According to r2SCAN meta-GGA, NpO$_6$RhRu [P$\bar{3}$1c, #163] has a distance to the next valence band of its spin of 0.03 eV.

According to r²SCAN+U+rVV10, K3Mn2I2Cl5 [I4/mmm] has an energy above hull of 2 meV/atom, a density of 3.17 g/cm³ and a formation energy with spin-orbit coupling of -1.773 eV/atom.

According to MACE-MPA-0+D3(BJ) (machine-learned potential), Be$_2$C$_3$ [Pnnm, #58] (remark: doubtful: it relaxed to a cell whose proportions differ from the given one's by over 8%) has a volume of 8 Å³ per atom.

At the r²SCAN+SOC level, electrons in the conduction band of H$_5$K$_3$Pt [P4/mbm, #127] shows a Seebeck coefficient at 300 K (doping 1e+18 per cm³) of -648 μV/K, a Seebeck coefficient at 300 K (doping 1e+19 per cm³) of -450 μV/K, a Seebeck coefficient at 300 K (doping 1e+20 per cm³) of -256 μV/K and a Seebeck coefficient at 300 K (doping 1e+21 per cm³) of -82 μV/K.

According to HISS, Ta4Au [I4/m] has a density of states within about 0.4 eV of the Fermi level of 0.625 states/eV per atom.

According to r²SCAN+rVV10, Mg2Ga2Se2S3 [P-3m1] has a percent change of axes for 1 percent of volume (a) of 0.21 and a percent change of axes for 1 percent of volume (c) of 0.58.

According to r2SCAN meta-GGA, the (10-11) surface of Sn3As2S6 [P-3] (8.8 Å film) has a surface energy of 0.1 J/m².

When Xe (Fm-3m) at ambient pressure is measured, the band gap is 9.3 eV (exciton series limit in absorption and reflection). At the HSE06+D3 level, xenon [P6$_3$/mmc, #194] (at 2 GPa) shows a calculated smallest direct gap of 7.530 eV and a hole mass (harmonic mean over directions) of 1.110 m_e.

At the r²SCAN+rVV10 with HSE06 band edges level, substitutional Dy on the Au site in cubic Au3 Nb1 Te4 [P-43m, no. 215] (remark: 4f levels left out) shows a transition level above valence band (+2/+1) of 0.22 eV, a transition level below conduction band (+2/+1) of 1.35 eV, a transition level above valence band (+1/0) of 0.80 eV and a transition level below conduction band (+1/0) of 0.77 eV.

At the the Boltzmann equation for a metal (on r²SCAN's electron-phonon coupling, with PBEsol's spin-orbit correction) level, zirconium thallium carbide [R$\bar{3}$m, #166] (spin-orbit: if heavy) shows a phonon-limited resistivity at 300 K of 16.67 μΩ cm, a phonon-limited resistivity at 300 K along the best direction in r2SCAN, with any correction for spin-orbit coupling of 12.57 μΩ cm, a ratio of the highest to the lowest resistivity by direction in r2SCAN, with any correction for spin-orbit coupling of 3.83, a mean free path of electrons at 300 K in r2SCAN, with any correction for spin-orbit coupling of 11.8 nm, a Drude lifetime of the electrons at 300 K in r2SCAN, with any correction for spin-orbit coupling of 18.0 fs and a resistivity at 300 K of a square wire 8 nm wide in r2SCAN, with any correction for spin-orbit coupling of 23.9 μΩ cm.

According to r²SCAN+rVV10, AuInTe [P3m1, #156] has a resistivity times mean free path along worst axis of 15.6 ×10⁻¹⁶ Ω m².

According to r²SCAN+U+rVV10, Na4FeCl6F [F-43m] has a mean Bader charge (Na) of 0.88 e, a mean Bader charge (Fe) of 1.73 e, a mean Bader charge (Cl) of -0.73 e and a mean Bader charge (F) of -0.89 e.

According to r²SCAN+rVV10, cubic dititanium carbide has a volume of 13 Å³ per atom.

At the PBE0 level, F on O's site next to N on O's site in θ-Al2O3 [C2/m] shows a transition level above valence band (+2/+1) of 1.15 eV, a transition level above valence band (+1/0) of 2.23 eV and a transition level above valence band (0/-2) of 6.86 eV.

At the rev-vdW-DF2 level, Hf$_2$Se$_4$Te$_2$Zr [C2/m, #12] shows a formation energy of -1.2 eV per atom.

Measurements on MoO5P (Cc) find a volume of 12.23 Å³/atom (300 K, diffraction). According to r²SCAN+U+rVV10, MoO$_5$P [P4/n, #85] has a volume of 11 Å³ per atom.